Calculated properties

Q: What does DFT (r2SCAN) give for Al₃Ga₈ZnAs₁₂ [P4̄2m]?
A: The bulk modulus is 72 GPa.

Task: estimate the DFT-PBEsol result for Ba3MgO [Pm-3m].
Answer: bulk modulus 30 GPa

Task: estimate the DFT (r2SCAN) result for Ga₃MnNb₂ [R3̄m].
Answer: bulk modulus 155 GPa

Task: estimate the r2SCAN+U result for V₄BaO₉ [P2/c].
Answer: bulk modulus 89 GPa

Task: estimate the DFT (r2SCAN) result for Pt₂Zr₃Hf [P4mm].
Answer: bulk modulus 149 GPa

Q: What does DFT (r2SCAN) give for Y3Mg3Pd2Ag [P-62m]?
A: The bulk modulus is 71 GPa.

Q: What does DFT-PBEsol give for SnPd₂Sc₂ [P4/mbm]?
A: The bulk modulus is 114 GPa.

Task: estimate the DFT (r2SCAN) result for SmNiC2 [Amm2].
Answer: bulk modulus 161 GPa

Task: estimate the DFT (r2SCAN) result for SmGa2 [P6/mmm].
Answer: bulk modulus 80 GPa

Task: estimate the r2SCAN+rVV10 result for C₉H₁₁ClN₄ [P1̄].
Answer: bulk modulus 11 GPa

Q: What does PET-OMat-S (machine-learned potential) give for Co₂LaGeSi [I4mm]?
A: The bulk modulus is 107 GPa.

Task: estimate the PET-OMat-S (machine-learned potential) result for Nb7Mn [I4/mmm].
Answer: bulk modulus 178 GPa

Q: What does DFT (r2SCAN) give for Mo₆VTa [P4/mmm]?
A: The bulk modulus is 256 GPa.

Q: What does DFT (r2SCAN) give for tau1-Al₃Fe₃Si₂?
A: The bulk modulus is 155 GPa.

Q: What does DFT (r2SCAN) give for CoErSi [Pnma]?
A: The bulk modulus is 108 GPa.

Task: estimate the DFT-PBEsol result for Sn₃TiC₄ [P3m1].
Answer: bulk modulus 144 GPa

Task: estimate the DFT (r2SCAN) result for CuBeSCl [R3m].
Answer: bulk modulus 77 GPa

Q: What does DFT-PBEsol give for Ag₄Cs₇ [C2/m]?
A: The bulk modulus is 5 GPa.

Q: What does DFT (r2SCAN) give for Zn₅Au₂Mn [I4/mmm]?
A: The bulk modulus is 107 GPa.

Task: estimate the DFT (r2SCAN) result for thiospinel Hf₂CuS₄.
Answer: bulk modulus 99 GPa

Task: estimate the vdW-DF3-opt2 result for InMg₂NaSe₂S₂ [Fmm2].
Answer: bulk modulus 42 GPa

Task: estimate the DFT (r2SCAN) result for BeLi₂Cl₄ [I4̄2d].
Answer: bulk modulus 16 GPa

Q: What does vdW-DF2 give for delafossite PdCoO₂?
A: The bulk modulus is 169 GPa.
Measurements on PdCoO2 (R-3m) find a bulk modulus of 224 GPa (3-layer polytype, powder, high-pressure XRD to 10 GPa).

Task: estimate the DFT-PBEsol result for GaAlIn2As2PSb [Pm].
Answer: bulk modulus 59 GPa

Task: estimate the DFT (r2SCAN) result for AgMgS₂O₈ [P2₁/c].
Answer: bulk modulus 62 GPa

Q: What does DFT (r2SCAN) give for ZnAs₂ [P2₁/c]?
A: The bulk modulus is 60 GPa.
As measured, it has a bulk modulus of 56 GPa.

Q: What does DFT (LDA) give for BaLuTe2Br [P4/mmm]?
A: The bulk modulus is 45 GPa.

Q: What does DFT (r2SCAN) give for InRh₂Mg [P4/mmm]?
A: The bulk modulus is 154 GPa.

Task: estimate the r2SCAN+rVV10 result for Au₃AgRb₂I₈ [C2/c].
Answer: bulk modulus 16 GPa

Task: estimate the PET-OMat-S (machine-learned potential) result for RhBaGeSi₂ [I4mm].
Answer: bulk modulus 79 GPa

Q: What does DFT (r2SCAN) give for IrLaSr₂O₆ [C2/m]?
A: The bulk modulus is 132 GPa.

Task: estimate the DFT (r2SCAN) result for GaRu₂Ge [P4/mmm].
Answer: bulk modulus 230 GPa